DFT results

Formula, Space group, Case, Functional, Remark, Result, observed
Fe4PtNi, -, "(110) thin film, approximately 8 Å thick, indexed in the unit cell of the ordered structure", r²SCAN, -, net magnetic moment μ 2.2 Bohr magnetons per atom, -
orthorhombic Hg3S2Se, #36, at the lattice parameters of Cd3S2Se, PBEsol, -, calculated energy band gap 0.0 eV, -
orthorhombic Y7Pt2Se2, #44, -, r²SCAN, -, bare Drude plasma energy 2.03 eV; minimum unscreened ħω_p over polarizations 0.83 eV; lowest plasmon energy 14.21 eV; solar absorptance at zero transmittance 52 %; luminous transmittance T_lum for a 10 nm thin film 40 %; width of the hyperbolic region 0.00 eV, -
tetragonal Cu2MgSiS4, #121, -, r²SCAN, -, electron band mass 0.30 m_0, -
monoclinic Ag3Cr2TiSe6, #12, -, r²SCAN, -, size of the Ti NMR quadrupolar coupling CQ 39.4 MHz; maximum titanium nuclear quadrupole resonance (NQR) frequency 7.94 MHz, -
orthorhombic CuNiSbS3, #19, Fe-for-Ni substitution, r2SCAN with HSE06 band edges, further charges may be stable, (1+/0) defect level above the top of the valence band 0.65 eV; (1+/0) defect level below the bottom of the conduction band 0.77 eV, -
β-U2N3, -, -, r²SCAN, -, average volume per atom 14 Å³ per atom, volume = 13.82 Å³/atom (diffraction)
tetragonal CaAlGeF, #129, -, r²SCAN, -, formation energy -1.9 eV/atom, -
monoclinic LaCN2Br, #11, -, LDA, doubtful: it includes the strain energy of another functional's geometry, formation energy -1.4 eV/atom, -
cubic Laves phase HfW2, -, -, r²SCAN, -, real part ε1 of the complex permittivity for 633 nm light 10; dielectric loss factor ε″ at 633 nm wavelength 35, -
monoclinic CoU2S5, #15, calculated at 300 K, r²SCAN, -, median MFP of heat-carrying phonons 11 nm; median phonon group velocity (heat-carrying modes) 1.8 km/s; τ_median of heat-conducting phonons 5.9 ps, -
trigonal Ca2MgO3, #164, -, r²SCAN, -, formation energy -3.1 eV/atom, -
tetragonal Ba7Sc3N2, #139, -, PET-MAD-S 1.6 (machine-learned potential), -, isotropic shear modulus μ (Hill approximation) 5.71 GPa; aggregate Young's modulus Y (VRH) 15.69 GPa; c11 26.60 GPa; c12 24.21 GPa; c13 13.69 GPa; c33 31.36 GPa, -
triclinic La13Gd3O24, #1, -, r2SCAN shifted to the HSE06 gap, -, n∞ 1.95; high-frequency dielectric constant 3.79; refractive index at 589 nm 1.98; long-wavelength birefringence 0.001; birefringence (λ = 589 nm) 0.002; V-number 37, -
orthorhombic La2Co2Ga, #71, -, r²SCAN, -, size of the Co NMR quadrupolar coupling CQ 43.6 MHz; maximum cobalt nuclear quadrupole resonance (NQR) frequency 8.88 MHz; principal EFG component Vzz at the Ga site 8.18 ×10²¹ V/m²; ηQ(Ga) 0.52; size of the Ga NMR quadrupolar coupling CQ 33.8 MHz; maximum gallium nuclear quadrupole resonance (NQR) frequency 17.7 MHz, -
monoclinic C14H19BO4, #4, -, HSE06, -, calculated minimum direct band gap 4.96 eV; calculated fundamental gap including spin–orbit effects 4.96 eV, -